According to r²SCAN, RuLuSi3 [Cmmm] has a formation enthalpy of -0.48 eV atom⁻¹. According to r2SCAN+U, Ba15PbCu8W8O48 [Pm] has a formation enthalpy of -2.44 eV atom⁻¹. At the LDA level, indium(III) chloride (InCl3) [C2/m] shows a formation enthalpy of -1.31 eV atom⁻¹. Experimentally, it has a formation enthalpy of -128.5 kcal/mol, or -1.393 eV/atom (298 K). At the r²SCAN level, Pt7MnGe2 [I4/mmm] shows a formation enthalpy of -0.46 eV atom⁻¹. According to r²SCAN, La3AuZn3 [Imm2] has a formation enthalpy of -0.47 eV atom⁻¹. According to optB88-vdW, VHfCSi [Pmn21] (remark: doubtful: it includes the strain energy of another functional's geometry) has a formation enthalpy of -0.40 eV atom⁻¹. According to r²SCAN, ZnEuSbF [P4/nmm] has a formation enthalpy of -1.92 eV atom⁻¹. According to r²SCAN, Bi2PbS4 [Pnma] has a formation enthalpy of -0.50 eV atom⁻¹. At the RPA@r2SCAN level, Nb3Co2Cu [P4/mmm] shows a formation enthalpy of 0.04 eV atom⁻¹. According to HSE06, Ag6SiSO8 [I41/amd] (remark: doubtful: it includes the strain energy of another functional's geometry) has a formation enthalpy of -0.98 eV atom⁻¹. At the r²SCAN level, pentacopper silicide (Cu5Si) [Amm2] shows a formation enthalpy of 0.00 eV atom⁻¹. At the r²SCAN level, AgCd2RhMg4 [R-3m] shows a formation enthalpy of -0.24 eV atom⁻¹. According to r²SCAN, CdHgTe2 [P213] has a formation enthalpy of -0.31 eV atom⁻¹. According to r²SCAN, magnesium metavanadate (MgV2O6) [Pnma] has a formation enthalpy of -2.56 eV atom⁻¹. Experiment gives MgV2O6 (C2/m) a formation enthalpy of -2200 kJ/mol (298 K, Kubaschewski's thermochemical tables). At the r²SCAN level, InNiTh [P-62m] shows a formation enthalpy of -0.52 eV atom⁻¹. According to r²SCAN, ZnAuNi [Cm] has a formation enthalpy of -0.14 eV atom⁻¹. According to r2SCAN+rVV10, BiAu4SrBaCs3 [R3m] has a formation enthalpy of -0.56 eV atom⁻¹. At the r²SCAN level, AuCaP [P63/mmc] shows a formation enthalpy of -1.01 eV atom⁻¹. At the MACE-MPA-0 (machine-learned potential) level, Pt5Zn3 [R-3m] shows a formation enthalpy of -0.39 eV atom⁻¹. According to r²SCAN, SrBaH3Br [C2/m] has a formation enthalpy of -1.17 eV atom⁻¹. According to r²SCAN, Mn4NbTiSb2 [P4/mmm] has a formation enthalpy of -0.14 eV atom⁻¹. At the SOGGA11 level, V4C2PS [P-6m2] shows a formation enthalpy of -0.92 eV atom⁻¹. At the PBE0 level, Nb2CaO4 [Pbcm] shows a formation enthalpy of -2.80 eV atom⁻¹. According to r²SCAN, Sr2CaNiCu2 [Cmcm] has a formation enthalpy of -0.03 eV atom⁻¹.